crystal & symmetry & system & functional & compression modulus [GPa] & measured \\
\hline
ZrBi & Cmcm & - & PBE & 84 & - \\
TiTaRu2 & P4/mmm & - & MACE-MPA-0 (machine-learned potential) & 225 & - \\
TiHfCN & P3m1 & - & r2SCAN & 253 & - \\
cubic Li2SrPb & Fm-3m & - & r²SCAN+rVV10 & 31 & - \\
NaZn2 & Fd-3m & - & PET-OMAD-S (machine-learned potential) & 40 & - \\
breithauptite (nickel antimonide) & P63/mmc & - & PBEsol & 129 & - \\
Pa & I4/mmm & no spin & r2SCAN & 100 & Pa (Pa-I, body-centered tetragonal, I4/mmm): bulk modulus 118 GPa (298 K, isothermal, Birch-Murnaghan fit, high-pressure X-ray diffraction) \\
argutite (germanium dioxide) & - & at 12 GPa & PBEsol & 291 & GeO2 (rutile type, P42/mnm) at ambient pressure: bulk modulus 250 GPa \\
MoO3 & Pm-3m & - & PBE & 210 & - \\
TlSe-type thallium indium disulfide & - & - & PBEsol & 33 & - \\
tetragonal HfNbC2 & P4/mmm & - & PBEsol & 285 & - \\
α-tin & - & at 4 GPa & PBEsol & 61 & Sn (diamond cubic (alpha), Fd-3m) at ambient pressure: bulk modulus 43 GPa \\
rhombohedral KLaO2 & R-3m & - & LDA & 79 & - \\
tetragonal ordered ScAl0.5In2.5 & I4/mmm & - & PET-OMAD-S (machine-learned potential) & 73 & - \\
trigonal NbTa2 & P-3m1 & - & r2SCAN & 194 & - \\
Ta & Im-3m & - & PBEsol & 211 & bulk modulus 196 GPa (bcc, single crystal, 300 K, adiabatic) \\
tetragonal Gd2NbPt5Se & P4/nmm & - & r2SCAN & 137 & - \\
face-centered cubic lithium & - & - & r2SCAN & 13 & Li (Im-3m): bulk modulus 11.6 GPa (300 K) \\
TaTiC2 & P4/mmm & - & PBEsol & 308 & - \\
cubic ordered Sr0.75Ca0.25S & Pm-3m & - & PBE & 51 & - \\
tetragonal LaTe2 (lanthanum ditelluride) & P4/nmm & - & r2SCAN & 56 & - \\
InGaTe2 & P4/mmm & - & r²SCAN+rVV10 & 51 & - \\
rhombohedral ordered Sc0.5Al0.5N & R-3m & - & LDA & 247 & - \\
hexagonal MgCO3 (magnesium carbonate) & P63/mmc & - & r²SCAN+rVV10 & 114 & MgCO3 (magnesite, R-3c): bulk modulus 114 GPa (single crystal, 298 K, adiabatic) \\